Q: What does HSE06 give for RbHoCl4 (space group P2/c) (remark: 4f levels left out)?
A: The calculated band gap is 6.61 eV.

Q: What does r2SCAN+rVV10 give for sodium lithium gallium telluride (NaLiGa₂Te₄) (space group #82)?
A: The volume is 31.7 Å³/atom.

Q: What does r2SCAN give for Rb (space group Im-3m) (at 6 GPa)?
A: The phonon-limited resistivity at 300 K is 16.5 μΩ cm.
Measurements on Rb (Im-3m) at ambient pressure find a resistivity of 12.5 μΩ cm (DC).

Q: What does r2SCAN+U give for lithium iron titanium oxide (LiFeTi₂O₆) (space group #146)?
A: The formation energy is -2.75 eV/atom.

Task: estimate the r2SCAN result for La3InB (space group Pm-3m).
Answer: bulk modulus 46 GPa

Task: estimate the HSE06 result for K₂TeI₂Br₄ (space group #87).
Answer: calculated least direct gap 2.70 eV

Task: estimate the r2SCAN+rVV10 result for SnIF (space group Pnma).
Answer: net magnetic moment 0.00 μB/atom

Q: What does PET-OMat-S (machine-learned potential) give for ZnO (space group F-43m)?
A: The volume is 12.4 Å³/atom.
Experiment gives ZnO (P63mc) a volume of 11.90 Å³/atom (293 K, diffraction).

Task: estimate the r2SCAN, against HSE06's band edges result for an interstitial H atom in rubidium sodium zinc oxide (RbNaZnO₂) (space group #15).
Answer: defect's donor level, below the conduction-band bottom 0.48 eV, defect's acceptor level, above the valence-band top 2.95 eV and defect's deepest level, from the nearer band edge 0.48 eV

Q: What does r2SCAN, from the optical spectrum give for intermetallic ScAl₂ (space group #194)?
A: The plasma energy of the free electrons is 4.06 eV.

Q: What does r2SCAN+rVV10 give for Sn(NH₃)₂Br₂ (space group #42)?
A: The density is 3.23 g/cm³, the energy above competing phases is 1 meV/atom and the cohesive energy is 3.28 eV/atom.

Task: estimate the PBEsol result for niobium tantalum carbide (NbTa₂C₃) (space group #164) (with the lattice vectors of HfTa₂C₃) (remark: doubtful).
Answer: resistivity times mean free path, ρλ (in the basal plane) 7.459 10⁻¹⁶ Ω m²

Q: What does r2SCAN+rVV10 give for CsRbBr₅Cl (space group #4)?
A: The net magnetic moment is 0.00 μB/atom.

Task: estimate the RPBE result for substitutional Se on the Cl site in SrBiO₂Cl (space group #63) (x_Se = 16.7%).
Answer: net spin moment of the cell 1 μB and largest spin moment on one atom 0.478 μB

Task: estimate the PBE result for rock-salt TiN (space group Fm-3m).
Answer: formation energy -1.74 eV/atom
Experimentally, TiN (Fm-3m) has a formation enthalpy of -336 kJ/mol (NaCl type, 298 K).

Task: estimate the r2SCAN+rVV10 result for CuSbI (space group R-3m).
Answer: formation energy -0.09 eV/atom

Q: What does r2SCAN give for lithium nickel zinc boride (LiNi₂ZnB₂) (space group #38)?
A: The density is 5.76 g/cm³, the energy above competing phases is 140 meV/atom, the cohesive energy is 4.28 eV/atom and the states at Fermi level is 0.28 per eV per atom.

Task: estimate the PBE+D3(BJ) result for sellaite (magnesium fluoride).
Answer: mean electron effective mass 0.53 m_e

Q: What does r2SCAN give for lithium thioindate (space group #26)?
A: The volume is 22.8 Å³/atom.
Experiment gives LiInS2 (Pna21) a volume of 22.43 Å³/atom (diffraction).

Task: estimate the LDA result for substitutional W on the Ta site (site 2 of 2) in lanthanum yttrium tantalum oxide (LaYTa₂O₈) (space group #3) (substitution level 1/4) (remark: doubtful).
Answer: largest spin moment on one atom 0.602 μB

Task: estimate the r2SCAN with independent particles and r2SCAN+rVV10's gap result for calcium tin sulfide (CaSnS₂) (space group #141) (gap: own, wavelength: 589, thickness: 500).
Answer: electronic permittivity by independent particles 13.38

Task: estimate the r2SCAN+rVV10 result for In2SbAs (space group P-4m2).
Answer: formation energy -0.26 eV/atom

Task: estimate the HSEsol result for potassium thallium telluride (KTlTe₂) (space group #140).
Answer: volume 34.0 Å³/atom

Task: estimate the LDA result for BaAlSiH (space group #156).
Answer: hole mass (harmonic mean over directions) 1.522 m_e

Task: estimate the r2SCAN result for manganese iron silicide (MnFe₄Si₃) (space group #229).
Answer: density 7.25 g/cm³, energy above competing phases 40 meV/atom, cohesive energy 4.73 eV/atom and states at Fermi level 0.27 per eV per atom

Q: What does r2SCAN+U give for zinc iron oxide (ZnFe₇O₈) (space group #2)?
A: The density is 5.93 g/cm³ and the energy above competing phases is 31 meV/atom.

Task: estimate the PBEsol result for GaBAs₂ (space group #160) (-1.5% isotropic strain within the (0001) plane).
Answer: shear modulus (Hill average) 62.82 GPa, Young's modulus (Hill average) 156.2 GPa, elastic constant C11 183.1 GPa, elastic constant C12 54.53 GPa, elastic constant C13 51.47 GPa and elastic constant C33 235.8 GPa

Q: What does r2SCAN give for calcium magnesium nickel nitride (CaMgNi₂N₂) (space group #115)?
A: The volume is 13.2 Å³/atom.

Task: estimate the DD-RSH-CAM with spin-orbit coupling result for α-mercury sulfide.
Answer: calculated band gap 2.37 eV
As measured, it has a band gap of 2.0 eV (red form).

Task: estimate the r2SCAN result for CoNi₇Ge₄Si₄ (space group #6) (+2% biaxial strain parallel to (010), zero out-of-plane strain).
Answer: density of states within about 0.4 eV of the Fermi level 0.305 states/eV per atom, energy relative to the unstrained cell 9.942 meV/atom and mean in-plane stress, positive in tension 6.184 GPa

Q: What does HSE06 give for Ga₈P₆Se₂S (space group #20)?
A: The calculated least direct gap is 2.44 eV, the density is 4.22 g/cm³ and the energy above competing phases is 6 meV/atom.

Task: estimate the HSE06 result for Hf₂GeO₆ (space group #88).
Answer: formation energy -2.98 eV/atom